Cu2PbO2 (C2/c, 20 atoms per cell, diffraction) was studied experimentally, and its volume of the conventional unit cell equals 301.7 Å³.